Calculated properties

We ran DFT (r2SCAN) on the (110) cubic AgLi2Sb surface (F-43m) (AgLi2Sb termination above AgLi2Sb) and found that its surface energy is 0.53 J m-2. We ran DFT (r2SCAN) on trigonal Zn6NiBa2 (P-3m1) and found that its Ba 5d contribution to N(EF) in states per eV per Ba atom is 0.99, its Ni 3d contribution to N(EF) in states per eV per Ni atom is 0.43 and its Zn 3d contribution to N(EF) in states per eV per Zn atom is 0.007. We ran PBE0 on Mg(Sc)-Si(Sc) in bixbyite Sc2O3 and found that its complex binding energy for Mg(Sc)⁰ + Si(Sc)⁺¹ -> (Mg(Sc)-Si(Sc))⁺¹ (positive means attraction) is 0.62 eV, its complex binding energy for Mg(Sc)⁻¹ + Si(Sc)⁺¹ -> (Mg(Sc)-Si(Sc))⁰ (positive means attraction) is 0.27 eV and its complex binding energy for Mg(Sc)⁻¹ + Si(Sc)⁻¹ -> (Mg(Sc)-Si(Sc))⁻² (positive means attraction) is -0.07 eV. We ran DFT (PBEsol) on AlSb (F-43m) and found that its calculated band gap is 1.13 eV. In experiments on it, the band gap is 1.6 eV. When triclinic C10H13NO3 (P-1) is calculated with r2SCAN+rVV10, the electron effective mass m* is 9.30 mₑ. We ran CHGNet 0.3.0 (machine-learned potential) on tetragonal Fe2Na2OSe2 (I4/mmm) and found that its volume is 18.3 Å^3/atom. When monoclinic MgCa2Ba2Si2N6 (C2/c) is calculated with r2SCAN+U ΔSCF, scaled to measurement, the estimated energy of the first Ce³⁺ 4f–5d absorption band is 1.79 eV. We ran DFT (r2SCAN) on tetragonal SnMg2YN (P4/mmm) and found that its Y-site Vzz is -16.4 ×10²¹ V/m², its η of the EFG at Y is 0.00, its Mg-site Vzz is -3.03 ×10²¹ V/m², its η of the EFG at Mg is 0.35, its magnitude of e²qQ/h at the Mg site is 14.6 MHz and its highest ν_NQR(Mg) is 4.27 MHz. When monoclinic HfNa2Se2S (C2/m) is calculated with r2SCAN shifted to the HSE06 gap, the refractive index n for 589 nm light polarised almost normal to the a–b plane is 2.53, the b-axis refractive index at 589 nm is 2.71 and the refractive index n at 8° from [100] (λ = 589 nm) is 2.78. When Ti6Al2P (P-62m) is calculated with DFT (r2SCAN), the near-Fermi-level density of states (DOS, window half-width ≈ 0.2 eV) is 0.707 states/eV per atom. When tetragonal Zn6K2O7 (P4_2/mnm) is calculated with DFT (r2SCAN), the volume is 13.0 Å^3/atom. Measurements on Zn6K2O7 (P42nm) find a volume of 13.20 Å³/atom (diffraction). When tetragonal SnMgP2 (I-42d) is calculated with DFT (r2SCAN) (remark: signs depend on the cell's orientation), the e14 component of the piezoelectric stress tensor is 0.11 C/m² and the e36 component of the piezoelectric stress tensor is 0.12 C/m². We ran DFT (r2SCAN) on the (001) monoclinic RuNiCa2O6 surface (C2/m) (a half-occupied layer of Ni termination above O) and found that its μ_loc (topmost Ni atoms) is 1.35 μ_B. We ran MACE-MPA-0 (machine-learned potential) on tetragonal Al4NiCuRu2 (P4mm) and found that its elastic tensor component C44 is 96.93 GPa, its Poisson's ratio (Voigt–Reuss–Hill average) is 0.268, its longitudinal sound velocity vl (polycrystalline) is 6.469 km/s, its polycrystalline transverse sound velocity is 3.641 km/s and its elastic Debye temperature θD is 511.3 K. We ran r2SCAN + SOC on electrons in ZnGa2SeS3 (P1) and found that its thermoelectric power at 900 K and a carrier density of 1e+18 cm⁻³ is -462 μV/K, its thermoelectric power at 900 K and a carrier density of 1e+19 cm⁻³ is -270 μV/K and its thermoelectric power at 900 K and a carrier density of 1e+20 cm⁻³ is -126 μV/K. When ZnIn2Se4 (I-4) (at 300 K) is calculated with r2SCAN+rVV10, the median mean free path Λ of thermal energy carriers is 69 nm, the median phonon group velocity (heat-carrying modes) is 1.7 km/s and the median phonon lifetime (heat-carrying modes) is 36 ps. We ran hybrid DFT (HSE06) on Ca2BiAs2 (P4/mbm) and found that its calculated band gap is 0.00 eV. We ran DFT (PBEsol) on RbSc5Te8 (C2/m) and found that its volume is 30.4 Å^3/atom. We ran hybrid DFT (HSE06) on rhombohedral In2Cd3Se3S3 (R3) and found that its calculated minimum vertical gap between the valence and conduction bands is 1.86 eV, its calculated band gap with SOC is 1.73 eV and its calculated SOC-corrected minimum direct gap is 1.73 eV. When tetragonal Ni9Hf2Sc (P4/mmm) is calculated with DFT (r2SCAN), the inverse volume compressibility is 185 GPa. When monoclinic V4Al2O9 (C2/c) is calculated with hybrid DFT (HSE06), the calculated minimum vertical gap between the valence and conduction bands is 2.33 eV. When the point defect Pm(Ca) in monoclinic CaGe4O9 (C2) (optimal growth conditions for forming the defect) is calculated with r2SCAN with HSE06 band edges, the defect formation energy at mid-gap is -0.94 eV. We ran DFT (r2SCAN) on CsSc3O5 (Pmmm) and found that its shear modulus is 43 GPa and its E is 111 GPa. We ran DFT (r2SCAN) on orthorhombic MoHf2 (Cmcm) (+2% strain along [010], no Poisson relaxation) and found that its near-Fermi-level density of states (DOS, window half-width ≈ 0.2 eV) is 1.093 states/eV per atom.